DFT results

Experimentally, unstrained GaN (P63mc) has a volume of 11.52 Å³/atom (diffraction). With WC, we obtain for zinc-blende GaN (space group F-43m) (+1.5% [111] uniaxial strain) an atomic volume of 12 A^3/atom.
Calculations on tetragonal Fe2Rh9Zn (space group P4/mmm) with DFT-r2SCAN yield a Drude plasma energy ħΩ_p of 4.28 eV, a root-mean-square Fermi velocity of 3.30 ×10⁵ m/s, an interconnect figure of merit ρλ of 9.95 ×10⁻¹⁶ Ω m², a ħω_p,min of 3.60 eV, an ωp,max of 4.58 eV and a best-axis ρλ of 8.82 ×10⁻¹⁶ Ω m².
With DFT (LDA), we obtain for rhombohedral Ge4SSeTe2 (space group R-3m) a Voigt–Reuss–Hill shear modulus of 49.63 GPa, a Young's modulus (Voigt–Reuss–Hill average) of 118.4 GPa, a C11 of 127.2 GPa, a C12 of 27.08 GPa, a C13 of 41.32 GPa and a C33 of 104.9 GPa.
Calculations on Y3Ni2AuIn3 (space group P-62m) with DFT-r2SCAN yield an Y-4d N(EF) per eV per Y atom of 0.69, a Ni-3d N(EF) per eV per Ni atom of 0.41, an Au-5d N(EF) per eV per Au atom of 0.059, an In-5s N(EF) per eV per In atom of 0.022 and an In-5p N(EF) per eV per In atom of 0.51.
With DFT-r2SCAN, we obtain for monoclinic PtScZn11 (space group C2/m) a real part of the dielectric constant at a wavelength of 633 nm of -7.1 and an Im(ε) at 633 nm of 19.
With DFT-PBEsol, we obtain for a (110) slab of B2 CuGd (d_slab = 9.7 Å) an electronic DOS in a window of about ±0.2 eV centered on the Fermi energy of 1.127 states/eV per atom, a spin polarisation near the Fermi level of -15.83 % and a largest local spin magnetic moment μ_spin of 7.022 Bohr magnetons.
With r²SCAN+rVV10, we obtain for orthorhombic Ba2BiFeS5 (space group Pnma) a hole mass along the b-axis of 10 m_0, a hole eff. mass (a direction) of 14 m_0 and an effective hole mass along the crystallographic c axis of 32 m_0.
With DFT-r2SCAN, we obtain for SrZrGe2O7 (space group C2) a C11 of 232 GPa, a C12 of 76.5 GPa, a C13 of 97.1 GPa, a C22 of 153 GPa, a C23 of 105 GPa and a C33 of 187 GPa.